Simulation summary

Experiment gives FeSe2 (Pnnm) at ambient pressure a volume of 16.61 Å³/atom (diffraction).
Task: estimate the r2SCAN meta-GGA result for marcasite-type iron diselenide (#58) (at a pressure of 2 GPa).
Answer: atomic volume 16.2 Å3/atom

Task: estimate the vdW-DF-C09 result for ReC₂ (#194) (cell parameters taken from ReB₂).
Answer: density of electronic states g(E) within roughly 0.2 eV on either side of the Fermi level 0.591 states/eV per atom

Q: What does GGA-PBEsol give for LiZnSb (P4/nmm)?
A: The atomic volume is 20.1 Å3/atom.

Q: What does r2SCAN meta-GGA give for CsTl₂TaS₄ (#121)?
A: The crystal density is 5.54 g/cm3, the decomposition energy (negative if stable) is 16 meV per atom and the cohesive energy (E_coh) is 4.12 eV atom⁻¹.

In the lab, SeO2 (P42/mbc) shows a formation enthalpy of -225.4 kJ/mol (298 K).
Task: estimate the r2SCAN meta-GGA result for selenium dioxide (SeO₂) (#40).
Answer: ΔEf -0.69 eV atom⁻¹

Q: What does PET-OMAD-S (machine-learned potential) give for Si3CSn2 (I-4m2)?
A: The ΔEf is 0.50 eV atom⁻¹.

Task: estimate the GGA-PBEsol result for VTaO₄ (#119).
Answer: atomic volume 12.1 Å3/atom

Q: What does DFT-LDA give for TaNbNi2Al4 (Cm) (at 5 GPa)?
A: The density of electronic states g(E) within roughly 0.2 eV on either side of the Fermi level is 0.744 states/eV per atom.